Simulation summary

crystal	symmetry	system	theory	result	measured
GaScN2	P-4m2, #115	on the lattice of ScAlN2	GW (G₀W₀@PBEsol)	calculated smallest direct gap 4.018 eV	-
KRbS	Pnma, #62	-	r2SCAN	density 2.67 g/cm³; energy above competing phases -8 meV/atom; cohesive energy 2.76 eV/atom	-
RhIrP	F-43m	-	r2SCAN	volume 14.1 Å³ per atom	-
In2PSb	P-4m2, #115	-	LDA	lowest optical phonon at the zone centre (negative if imaginary) 48.52 cm⁻¹	-
beta-NaFeO2-type magnesium silicon nitride	-	Ag_Mg, 1 in 8	HSE06+D3(BJ)	calculated widest gap near the Fermi level 3.502 eV; calculated gap between filled and empty levels 0.500 eV; largest spin moment on one atom 0.296 μB	undoped MgSiN2 (Pna21): band gap 5.6 eV (X-ray emission and absorption)
rock-salt yttrium monoantimonide	Fm-3m, #225	-	r2SCAN	phonon-limited resistivity at 300 K along the best direction in r2SCAN 24.25 μΩ cm; ratio of the highest to the lowest resistivity by direction in r2SCAN 1; phonon-limited resistivity at 77 K by Ziman's formula in r2SCAN 3.84 μΩ cm; rise of the phonon-limited resistivity with temperature at 300 K in r2SCAN 0.36 % per K; Drude lifetime of the electrons at 300 K in r2SCAN 45.4 fs; plasma energy in r2SCAN 2.11 eV	-
CaCAs2	R-3m, #166	-	PET-OMat-S (machine-learned potential)	lowest optical phonon at the zone centre (negative if imaginary) 85.11 cm⁻¹	-
Sr3RhC3N3	P6_3/m, #176	-	HSE06	calculated band gap 1.44 eV	-
fluorite-type platinum dialuminide	Fm-3m, #225	at 3 GPa	LDA	volume 16.4 Å³ per atom	PtAl2 (Fm-3m) at ambient pressure: volume 17.20 Å³/atom (diffraction)
CoLiF4	Cc, #9	-	r2SCAN+U	largest atomic moment 3.08 μB; magnetisation 0.00 T; lead of parallel spins over the best other order -34.5 meV per magnetic atom	CoLiF4 (P21/c): ordered moment 3.62 μB (for Co, 2 K, neutron powder diffraction)
hcp calcium metal	P6_3/mmc, #194	started as hcp	LDA	calculated band gap 0.00 eV	Ca (phase not stated): band gap 0 eV (metallic, no gap)
NbO2Cl (niobium dioxychloride)	P2_1/m, #11	-	r2SCAN+rVV10	density 3.65 g/cm³; energy above competing phases 16 meV/atom; cohesive energy 5.96 eV/atom	-
NiCs2SbP	P2_1/m, #11	-	HSE06	calculated least direct gap 1.69 eV	-
In2Sb(PO4)3	P63	-	HSE06	calculated band gap 5.20 eV	-
AlSi7O5N7	P1, #1	-	r2SCAN	net magnetic moment 0.00 μB per atom	-
Na3AgTe2	Ibam	-	rev-vdW-DF2	density 3.72 g/cm³	-
FeRe2O6	P42/mnm	-	r2SCAN	net magnetic moment 0.00 μB per atom	-
C (carbon)	R-3m, #166	2D sheet, 4 layers	LDA	cleavage energy 0.17 J/m²	-
Bi2Mg2Ba	P-3m1, #164	-	r2SCAN	volume 34.3 Å³ per atom	volume 33.63 Å³/atom (diffraction)
CsTl2F3	P31	-	r2SCAN	density 6.75 g/cm³; energy above competing phases 22 meV/atom; cohesive energy 3.44 eV/atom	-
HfSiC2	R3m, #160	-2.4% biaxial strain in the (0001) plane	PBEsol	lowest optical phonon at the zone centre (negative if imaginary) 111.5 cm⁻¹	-
Y2SbI2	P-3m1, #164	-	r2SCAN+rVV10	width of the clear window above the lowest plasmon 0.22 eV; width of the hyperbolic range of photon energy 0.97 eV; chroma C* 13; lightness L* 56; redness a* 2; yellowness b* 13	-
Ag3Sr	Pm-3m, #221	-	PBEsol	volume 22.0 Å³ per atom	-
RuMnF6	R-3, #148	-	r2SCAN+U	density 4.23 g/cm³; energy above competing phases -60 meV/atom	-